{"compound": "Mg1 Na2 Se4 Si1", "space_group": "I4̄2m, #121", "method": "G₀W₀@r2SCAN", "G0W0-corrected r2SCAN minimum direct band gap [eV]": 4.01, "difference between the direct and fundamental band gaps (G0W0 from r2SCAN) [eV]": 0.06}
{"compound": "1T-hafnium(IV) sulfide", "space_group": "P3̄m1, #164", "system": "start: r²SCAN", "method": "G₀W₀@r2SCAN", "G0W0-corrected r2SCAN minimum direct band gap [eV]": 3.05, "difference between the direct and fundamental band gaps (G0W0 from r2SCAN) [eV]": 0.86}
{"compound": "In2 Se2 Te1", "space_group": "I4₁md, #109", "system": "start: r²SCAN", "method": "G₀W₀@r2SCAN", "G0W0-corrected r2SCAN minimum direct band gap [eV]": 2.67, "difference between the direct and fundamental band gaps (G0W0 from r2SCAN) [eV]": 0.00}
{"compound": "B5 C1 Rb1", "space_group": "Pm, #6", "method": "G₀W₀@r2SCAN", "G0W0-corrected r2SCAN minimum direct band gap [eV]": 2.22, "difference between the direct and fundamental band gaps (G0W0 from r2SCAN) [eV]": 0.02}
{"compound": "Ga1 Mo1 O4", "space_group": "C2/m, #12", "system": "start: r²SCAN", "method": "G₀W₀@r2SCAN", "G0W0-corrected r2SCAN minimum direct band gap [eV]": 2.10, "difference between the direct and fundamental band gaps (G0W0 from r2SCAN) [eV]": 0.23}
{"compound": "Mo1 Po1 Te1", "space_group": "Pnma, #62", "system": "start: r²SCAN", "method": "G₀W₀@r2SCAN", "G0W0-corrected r2SCAN minimum direct band gap [eV]": 1.08, "difference between the direct and fundamental band gaps (G0W0 from r2SCAN) [eV]": 0.04}
{"compound": "BaBiAuO2", "space_group": "Cmcm", "system": "start: r²SCAN", "method": "G₀W₀@r2SCAN", "G0W0-corrected r2SCAN minimum direct band gap [eV]": 3.19, "difference between the direct and fundamental band gaps (G0W0 from r2SCAN) [eV]": 0.19}
{"compound": "SrBrO2(ClO2)", "space_group": "Cm", "method": "G₀W₀@r2SCAN", "G0W0-corrected r2SCAN minimum direct band gap [eV]": 4.40, "difference between the direct and fundamental band gaps (G0W0 from r2SCAN) [eV]": 0.10}
{"compound": "KLiBeTe2", "space_group": "I-4m2", "method": "G₀W₀@r2SCAN", "G0W0-corrected r2SCAN minimum direct band gap [eV]": 3.70, "difference between the direct and fundamental band gaps (G0W0 from r2SCAN) [eV]": 0.00}
{"compound": "Li2InAlS4", "space_group": "I-4", "system": "start: r²SCAN", "method": "G₀W₀@r2SCAN", "G0W0-corrected r2SCAN minimum direct band gap [eV]": 4.82, "difference between the direct and fundamental band gaps (G0W0 from r2SCAN) [eV]": 0.00}
{"compound": "Al1 B1 Cd1 O4", "space_group": "I4̄, #82", "system": "start: r²SCAN", "method": "G₀W₀@r2SCAN", "G0W0-corrected r2SCAN minimum direct band gap [eV]": 6.40, "difference between the direct and fundamental band gaps (G0W0 from r2SCAN) [eV]": 0.48}
{"compound": "Hf1 N2 Sr1", "space_group": "P4/nmm, #129", "system": "start: r²SCAN", "method": "G₀W₀@r2SCAN", "G0W0-corrected r2SCAN minimum direct band gap [eV]": 2.86, "difference between the direct and fundamental band gaps (G0W0 from r2SCAN) [eV]": 0.00}
{"compound": "spinel mercury thioindate", "system": "start: r²SCAN", "experiment": "smallest direct gap = 1.75 eV (optical reflection)", "method": "G₀W₀@r2SCAN", "G0W0-corrected r2SCAN minimum direct band gap [eV]": 1.77, "difference between the direct and fundamental band gaps (G0W0 from r2SCAN) [eV]": 0.24}
{"compound": "Ge2AsP3", "space_group": "Pnma", "system": "start: r²SCAN", "method": "G₀W₀@r2SCAN", "G0W0-corrected r2SCAN minimum direct band gap [eV]": 1.93, "difference between the direct and fundamental band gaps (G0W0 from r2SCAN) [eV]": 0.04}
{"compound": "Ag2 K1 S4 Ta1", "space_group": "Ama2, #40", "system": "start: r²SCAN", "method": "G₀W₀@r2SCAN", "G0W0-corrected r2SCAN minimum direct band gap [eV]": 3.47, "difference between the direct and fundamental band gaps (G0W0 from r2SCAN) [eV]": 0.10}
{"compound": "InBF₄ (indium(I) tetrafluoroborate)", "space_group": "Pnma, #62", "system": "start: r²SCAN", "method": "G₀W₀@r2SCAN", "G0W0-corrected r2SCAN minimum direct band gap [eV]": 7.81, "difference between the direct and fundamental band gaps (G0W0 from r2SCAN) [eV]": 0.02}